DFT results

Compound & Space group & System & measured & Method & Remark & Result \\
\hline
KPtO6I & P312 & +1.5% biaxial strain in the (11-20) plane, other dimensions held & - & r2SCAN0 & - & calculated minimum direct band gap 4.796 eV \\
Lu2S2Te & Immm & (010) surface, 10.4 Å film & - & hybrid DFT (HSE06) & - & calculated minimum direct band gap 2.855 eV \\
trigonal CaSn₂Te₃ & P3̄m1 & - & - & Hartree-Fock & - & calculated minimum direct band gap 4.737 eV \\
monoclinic Ca₄PCl₅ & C2/m & uniaxial ε_[100] = +2%, ε_⊥ = 0 & - & DD-PBE0 & - & calculated minimum direct band gap 3.959 eV \\
Na2ZnSnSTe3 & Cm & - & - & HISS & - & calculated minimum direct band gap 1.348 eV \\
orthorhombic V₂MoO₈ & Cmm2 & under uniaxial strain of +1% in the [001] direction & - & CAM-B3LYP & - & calculated minimum direct band gap 5.696 eV \\
titanium(IV) oxide-II & Pbcn & under uniaxial strain of -1.2% in the [010] direction & unstrained TiO2 (anatase, I41/amd): smallest direct gap = 3.98 eV (experiment quoted from earlier work) & HISS & - & calculated minimum direct band gap 5.036 eV \\
orthorhombic Ag₂CdGeS₂Se₂ & Fmm2 & - & - & hybrid DFT (HSE06) & - & calculated minimum direct band gap 1.141 eV \\
BeMg2SeTe2 & Imm2 & +2.4% biaxial strain in the (010) plane & - & hybrid DFT (HSE06) & - & calculated minimum direct band gap 2.711 eV; median optical excitation energy 6.184 eV; total energy per atom referenced to zero strain 7.867 meV atom⁻¹; average in-plane stress (σ_xx + σ_yy)/2 (tensile > 0) 1.914 GPa \\
high-pressure uranic oxide & - & (100) facet, 10.4 Å thin film & bulk UO3 (P21): band gap = 2.17 eV (experimental value quoted from Idriss) & HLE16 & - & calculated minimum direct band gap 1.390 eV \\
tetragonal Ag₂Li₂TiS₄ & I4̄2m & - & - & DFT (r2SCAN) & - & calculated minimum direct band gap 2.329 eV \\
orthorhombic Rb₂PdOSe & Imm2 & sheared by +5.4% between the [010] and [001] axes & - & RS-DDH & - & calculated minimum direct band gap 3.204 eV \\
rhombohedral MoF₆ (molybdenum(VI) fluoride) & R3̄ & - & - & HSE06+D3(BJ) & - & calculated minimum direct band gap 6.211 eV \\
GaSiO3 & P-31m & - & - & DSH & - & calculated minimum direct band gap 7.000 eV \\
tetragonal calcium titanium trioxide perovskite & - & under uniaxial strain of +1.5% in the [110] direction & unstrained CaTiO3 (orthorhombic perovskite, Pnma): smallest direct gap = 3.5 eV (Gamma-Gamma, approximate) & CAM-B3LYP & - & calculated minimum direct band gap 6.844 eV \\
LuTaN2 & P63/mmc & - & - & HISS & doubtful & calculated minimum direct band gap 0.839 eV \\
MgZn4S4Te & R3m & - & - & hybrid DFT (HSE06) & - & calculated minimum direct band gap 1.294 eV; harmonic average of the effective mass of holes over crystal directions 0.327 m_e \\
monoclinic Rb₂Cd₂SnTe₄ & C2/m & - & - & PBE0 & - & calculated minimum direct band gap 2.438 eV \\
TlPbCl3 & Pnma & - & - & GW (G0W0@r2SCAN) & - & calculated minimum direct band gap 4.502 eV \\
rhombohedral InGa₃P₃As & R3m & (0001) in-plane biaxial strain of -1% & - & hybrid DFT (HSE06) & - & calculated minimum direct band gap 1.187 eV; total energy per atom referenced to zero strain 2.443 meV atom⁻¹; average in-plane stress (σ_xx + σ_yy)/2 (tensile > 0) -1.783 GPa \\
tetragonal MgTeO₄ & I4̄ & - & - & HISS & - & calculated minimum direct band gap 6.263 eV; G_VRH 7.27 GPa; aggregate Young's modulus Y (VRH) 17.69 GPa; single-crystal elastic constant C11 27.93 GPa; single-crystal elastic constant C12 -5.18 GPa; single-crystal elastic constant C13 7.27 GPa \\
monoclinic InTe (indium(II) telluride) & C2/m & - & InTe (tetragonal TlSe-type, I4/mcm): band gap = 0.4 eV (77 K, scanning tunnelling spectroscopy) & r2SCAN+rVV10 & - & calculated minimum direct band gap 1.040 eV \\
monoclinic Bi₃InSe₆ & P2₁/m & (010) facet, 4.1 Å thin film & - & DFT-LDA & - & calculated minimum direct band gap 1.114 eV \\
trigonal BaMg₂P₂O₈ & P3̄ & (0001) in-plane biaxial strain of -3% & - & HSE03 & - & calculated minimum direct band gap 6.521 eV \\
Cd3S2Se & Cmc21 & - & - & OFR2 & - & calculated minimum direct band gap 1.127 eV \\
tetragonal LiCd₂GaTe₄ & I4̄2m & under an applied pressure of 6 GPa & - & hybrid DFT (HSE06) & - & calculated minimum direct band gap 2.541 eV \\
cubic SnHfF₆ & Fm3̄m & - & - & hybrid DFT (HSE06) & - & calculated minimum direct band gap 5.840 eV \\
orthorhombic TeO₂ (tellurium(IV) oxide) & Fdd2 & (001) in-plane biaxial strain of +2% & unstrained TeO2 (alpha-TeO2 (paratellurite), P41212): smallest direct gap = 3.79 eV (powder, diffuse reflectance spectroscopy) & PBE0 & - & calculated minimum direct band gap 5.712 eV \\
NaAgF2 & C2/m & (100) surface, 13.6 Å film & - & DFT (r2SCAN) & - & calculated minimum direct band gap 2.609 eV \\
trigonal KYSe₂ & P3̄m1 & - & - & hybrid DFT (HSE06) & - & calculated minimum direct band gap 3.505 eV \\
rhombohedral ordered In₀.₂Ga₀.₈Sb & R3m & under an applied pressure of 6 GPa & - & optB88-vdW & doubtful: the gap is so narrow that the bands may be crossed or inverted & calculated minimum direct band gap 0.131 eV \\
emplectite (CuBiS₂) & - & under uniaxial strain of -2.4% in the [001] direction & unstrained CuBiS2 (Pnma): band gap = 1.65 eV (approximate value) & sX-LDA & - & calculated minimum direct band gap 1.397 eV \\